Calculated properties

According to r2SCAN, MgSeO (P213, #198) has an αV/3 (300 K) of 12.79 ppm/°C, a heat-capacity-weighted average of the mode Grüneisen parameters at 300 K of 1.366, a Cp at 300 K of 65.64 J/(mol K) and an entropy at 298.15 K of 73.86 J/(mol K).

According to r2SCAN, Mn2Ni9Pd intermetallic (P4/mmm, #123) has a ΔE_hull of 45 meV/atom, a cohesive energy (E_coh) of 4.48 eV per atom, a density of states at the Fermi energy of 0.68 per eV per atom, a bare Sommerfeld coefficient of 19.1 mJ/(mol K²) and a ρ_calc of 9.05 g/cm^3.

According to r2SCAN+rVV10, the strontium tin antimonide SrSn3Sb4 (Pnma, #62) has a ΔE_hull of 0.0 meV/atom, a cohesive energy (E_coh) of 3.28 eV per atom, a density of states at the Fermi energy of 0.02 per eV per atom, a bare Sommerfeld coefficient of 0.40 mJ/(mol K²), a ρ_calc of 6.02 g/cm^3 and a ΔEf with SOC of -0.341 eV per atom.

According to r2SCAN+rVV10, RbPrS2 (R-3m) has a heat capacity Cv at 50 K of 35.2 J/(mol K), a heat capacity Cv at 100 K of 67.2 J/(mol K), a heat capacity Cv at 200 K of 89.2 J/(mol K), a heat capacity Cv at 298 K of 94.8 J/(mol K), a heat capacity Cv at 600 K of 98.4 J/(mol K) and a heat capacity Cv at 1000 K of 99.2 J/(mol K).

At the r2SCAN level, CaScIn intermetallic (Pnma, #62) shows a ΔE_hull of 49 meV/atom, a cohesive energy (E_coh) of 3.26 eV per atom, a density of states at the Fermi energy of 0.02 per eV per atom, a bare Sommerfeld coefficient of 0.18 mJ/(mol K²) and a ρ_calc of 3.94 g/cm^3.

At the PBEsol+DMFT level, the (11-20) surface of Ru2CoCu (P-6m2) (3.9 Å film) shows a Sommerfeld coefficient γ of 75.16 mJ/(mol K²).

At the r2SCAN level, the hafnium niobium boride HfNb2B4 (Immm, #71) shows a ΔE_hull of 12 meV/atom, a cohesive energy (E_coh) of 7.22 eV per atom, a density of states at the Fermi energy of 0.14 per eV per atom, a bare Sommerfeld coefficient of 2.31 mJ/(mol K²), a ρ_calc of 8.99 g/cm^3 and a ΔEf with SOC of -0.933 eV per atom.

According to r2SCAN, WNiRh intermetallic (Imm2, #44) has a ΔE_hull of 32 meV/atom, a cohesive energy (E_coh) of 6.16 eV per atom, a density of states at the Fermi energy of 0.67 per eV per atom, a bare Sommerfeld coefficient of 4.74 mJ/(mol K²), a ρ_calc of 14.39 g/cm^3 and a ΔEf with SOC of -0.125 eV per atom.

According to r2SCAN, the scandium vanadium indium nitride Sc2VInN (P4/mmm, #123) has a ΔE_hull of 38 meV/atom, a cohesive energy (E_coh) of 5.04 eV per atom, a density of states at the Fermi energy of 0.37 per eV per atom, a bare Sommerfeld coefficient of 4.30 mJ/(mol K²) and a ρ_calc of 5.47 g/cm^3.

According to r2SCAN+rVV10, the potassium manganese uranium sulfide K2MnU2S6 (C2/m, #12) has a ΔE_hull of 39 meV/atom, a cohesive energy (E_coh) of 4.86 eV per atom, a density of states at the Fermi energy of 0.20 per eV per atom, a bare Sommerfeld coefficient of 5.1 mJ/(mol K²), a ρ_calc of 4.49 g/cm^3 and a ΔEf with SOC of -1.614 eV per atom.

At the r2SCAN level, the titanium nickel boride Ti2NiB2 (Cmmm, #65) shows a ΔE_hull of 24 meV/atom, a cohesive energy (E_coh) of 6.09 eV per atom, a density of states at the Fermi energy of 0.55 per eV per atom, a bare Sommerfeld coefficient of 6.45 mJ/(mol K²) and a ρ_calc of 5.59 g/cm^3.

According to r2SCAN, Ni8Pt2Si (C2/m) has a ΔE_hull of 45 meV/atom, a cohesive energy (E_coh) of 5.02 eV per atom, a density of states at the Fermi energy of 0.95 per eV per atom, a bare Sommerfeld coefficient of 24.8 mJ/(mol K²), a ρ_calc of 11.69 g/cm^3 and a ΔEf with SOC of -0.177 eV per atom.

Measurements on Co2Y (Fd-3m) find a Sommerfeld coefficient of 36.3 mJ/(mol K²). At the r2SCAN level, cubic Laves phase Co2Y (Fd-3m, #227) shows a ΔE_hull of 51 meV/atom, a cohesive energy (E_coh) of 4.61 eV per atom, a density of states at the Fermi energy of 1.05 per eV per atom, a bare Sommerfeld coefficient of 7.44 mJ/(mol K²) and a ρ_calc of 7.44 g/cm^3.

At the r2SCAN level, TiFePdGa intermetallic (F-43m, #216) shows a ΔE_hull of 54 meV/atom, a cohesive energy (E_coh) of 4.52 eV per atom, a density of states at the Fermi energy of 0.43 per eV per atom, a bare Sommerfeld coefficient of 4.04 mJ/(mol K²) and a ρ_calc of 8.36 g/cm^3.

According to r2SCAN, Ti8C4O3 (C2/m) has a ΔE_hull of 39 meV/atom, a cohesive energy (E_coh) of 6.81 eV per atom, a density of states at the Fermi energy of 0.42 per eV per atom, a bare Sommerfeld coefficient of 14.8 mJ/(mol K²) and a ρ_calc of 5.03 g/cm^3.

According to r2SCAN, Zr4PdGa intermetallic (P4/mcc, #124) has a ΔE_hull of 17 meV/atom, a cohesive energy (E_coh) of 5.44 eV per atom, a density of states at the Fermi energy of 0.73 per eV per atom, a bare Sommerfeld coefficient of 10.38 mJ/(mol K²) and a ρ_calc of 7.37 g/cm^3.

Experiment gives Ce4As3 (I-43d) a density of 7.028 g/cm³ (anti-Th3P4 type, X-ray diffraction). At the r2SCAN+rVV10 level, the cerium arsenide Ce4As3 (I-43d, #220) shows a ΔE_hull of 19 meV/atom, a cohesive energy (E_coh) of 5.25 eV per atom, a density of states at the Fermi energy of 0.50 per eV per atom, a bare Sommerfeld coefficient of 8.19 mJ/(mol K²) and a ρ_calc of 7.00 g/cm^3.

At the r2SCAN+rVV10 level, the yttrium selenide Y6Se5 (C2/m, #12) shows a ΔE_hull of 10 meV/atom, a cohesive energy (E_coh) of 5.44 eV per atom, a density of states at the Fermi energy of 0.50 per eV per atom, a bare Sommerfeld coefficient of 13.1 mJ/(mol K²) and a ρ_calc of 5.61 g/cm^3.

According to r2SCAN+rVV10, HfTeS (P3m1, #156) has a ΔE_hull of 20 meV/atom, a cohesive energy (E_coh) of 5.46 eV per atom, a density of states at the Fermi energy of 0.04 per eV per atom, a bare Sommerfeld coefficient of 0.27 mJ/(mol K²), a ρ_calc of 7.05 g/cm^3 and a ΔEf with SOC of -1.370 eV per atom.

At the r2SCAN level, LaPd3Al2 intermetallic (Cmcm, #63) shows a ΔE_hull of 10 meV/atom, a cohesive energy (E_coh) of 4.81 eV per atom, a density of states at the Fermi energy of 0.50 per eV per atom, a bare Sommerfeld coefficient of 7.02 mJ/(mol K²) and a ρ_calc of 7.51 g/cm^3.

According to PBEsol+DMFT, TiTaCr intermetallic (Imma, #74) has a Sommerfeld coefficient γ of 7.770 mJ/(mol K²).

According to PBEsol, Al5GaP3As3 (Pmm2, #25) has a lowest optical phonon frequency at Γ (imaginary shown as negative) of 70.47 cm-1, an αV/3 (300 K) of 3.375 ppm/°C, a heat-capacity-weighted average of the mode Grüneisen parameters at 300 K of 0.482, a Cp at 300 K of 259.3 J/(mol K) and an entropy at 298.15 K of 308.4 J/(mol K).

According to r2SCAN+U, Li3UO4 (I4/mmm) has a S_vib at 50 K of 9.6 J/(mol K), a S_vib at 100 K of 39.2 J/(mol K), a S_vib at 200 K of 108.8 J/(mol K), a S_vib at 298 K of 168.0 J/(mol K), a S_vib at 600 K of 292.0 J/(mol K) and a S_vib at 1000 K of 390.4 J/(mol K).

At the r2SCAN level, La3NiGa intermetallic (C2/m, #12) shows a ΔE_hull of 28 meV/atom, a cohesive energy (E_coh) of 4.24 eV per atom, a density of states at the Fermi energy of 0.89 per eV per atom, a bare Sommerfeld coefficient of 10.55 mJ/(mol K²) and a ρ_calc of 6.90 g/cm^3.